DFT results

## SrAgBr6 (P-1)
r²SCAN+rVV10 results
formation energy: -1.0 eV/atom

## Ga3AlN4 (R3m), -0.8% uniaxial strain along [11-20]
r2SCAN results
lowest optical phonon at the zone centre (negative if imaginary): 106.7 cm⁻¹

## SmCrTeO6 (P-31c), at 300 K
r²SCAN+U results
median free path (heat carriers): 32 nm
median speed (heat carriers): 2.7 km/s
median lifetime (heat carriers): 11 ps

## Fe4PdPt5 (P4/mmm)
r2SCAN results
remark: metallic, and in good metals electrons carry most of the heat
bulk over shear modulus: 2.62
longitudinal sound speed: 4.64 km/s
transverse sound speed: 2.33 km/s
mean sound speed: 2.62 km/s
Debye temperature: 322 K
minimum lattice thermal conductivity: 0.88 W/(m K)

## Ti4MoC5 (I4/m)
PBEsol results
formation energy: -0.8 eV/atom

## AgBSe2 (I-42d)
PET-OMAD-S (machine-learned potential) results
remark: doubtful: the cell is unstable against strain in DFT
elastic constant C11: 119.4 GPa
elastic constant C12: 75.53 GPa
elastic constant C13: 67.38 GPa
elastic constant C33: 88.21 GPa
elastic constant C44: -105.9 GPa

## Sr14Sn3As12 (R3)
r²SCAN+rVV10 results
spontaneous polarisation: 19.4 μC/cm²
switching barrier upper bound: 73.3 meV/atom
polar well depth upper bound: 73.3 meV/atom
ideal switching field upper bound: 34.0 MV/cm
non-polar reference's energy above the crystal: 73.3 meV/atom

## Ni2Te3O8 (C2/c), (100) facet
r²SCAN+U results
surface energy: 0.5 J/m2

## WPdPt (Cmcm), on the lattice of WPdNi
r2SCAN results
remark: without LO-TO splitting
highest zone-center phonon: 296 cm-1

## ZrSnS3 (Pnma)
r2SCAN results
cohesive energy: 4.85 eV per atom

## Rh2Se2BrCl (Cm)
r²SCAN+rVV10 shifted to the HSE06 gap results
theoretical onset above band gap: 0.23 eV
onset of direct absorption at 10 per μm: 2.43 eV
direct absorption at 589 nm: 3.1 per μm
efficiency of an ideal solar cell 0.5 μm thick by direct absorption: 21.1 %

## KHCO3 (potassium bicarbonate) (P21/c)
the RPA on the volume (on r²SCAN's orbitals) results
volume by the RPA: 12.58 Å³ per atom
measured: volume 12.80 Å³/atom (diffraction)

## CaAg3O(PO4)3 (P21/m)
r2SCAN results
hydrostatic bulk modulus: 63.7 GPa

## ErZnAsO (P4/nmm)
r2SCAN results
rms displacement at 298 K (Er, c): 0.082 Å
rms displacement at 298 K (Er, perpendicular to c): 0.076 Å
rms displacement at 298 K (Zn, c): 0.122 Å
rms displacement at 298 K (Zn, perpendicular to c): 0.099 Å
rms displacement at 298 K (As, c): 0.090 Å
rms displacement at 298 K (As, perpendicular to c): 0.097 Å

## a-Ta2O5, substitutional phosphorus on the tantalum site (P_{Ta}), mean over sites
HSE06 results
remark: this method missed its lab check; a learned potential made the glass; only 3 of 6 sites gave a value
vertical level above valence band (charge +1 to 0): 2.78 eV
vertical level below conduction band (charge +1 to 0): 2.12 eV

## CaLa8Rh4 (C2/m)
r2SCAN results
resistivity times mean free path along worst axis: 45.5 ×10⁻¹⁶ Ω m²

## TiAg (P-3m1), 4 + 4 superlattice
PBEsol results
resistivity at 300 K: 51 μΩ cm

## åkermanite-type Ba2CoGe2O7
r²SCAN+U results
volume: 16 Å³/atom
measured: volume 16.32 Å³/atom (300 K, diffraction)

## Sr2ScO3 (Immm)
r2SCAN results
formation energy: -2.9 eV/atom

## Sc3NiRu2In3 (P-62m)
r2SCAN results
mean Bader basin volume (Sc): 11.3 Å³
mean Bader basin volume (Ni): 16.6 Å³
mean Bader basin volume (Ru): 25.2 Å³
mean Bader basin volume (In): 21.1 Å³

## LiNaAl2Se4 (I-42m)
PBEsol results
static dielectric constant: 7

## Sr6CuGa (Amm2)
r2SCAN results
log moment slope with log volume: -0.15
hydrostatic bulk modulus: 13.2 GPa

## CaIn2Bi (P4/mmm)
r²SCAN+rVV10 results
nearest neighbours (Ca–Bi): 3.27 Å
nearest neighbours (In–In): 3.27 Å

## Y5ScZn4 (Pmmm)
r2SCAN results
remark: metallic, and in good metals electrons carry most of the heat
bulk over shear modulus: 1.63
longitudinal sound speed: 4.57 km/s
transverse sound speed: 2.66 km/s
mean sound speed: 2.95 km/s
Debye temperature: 304 K
minimum lattice thermal conductivity: 0.66 W/(m K)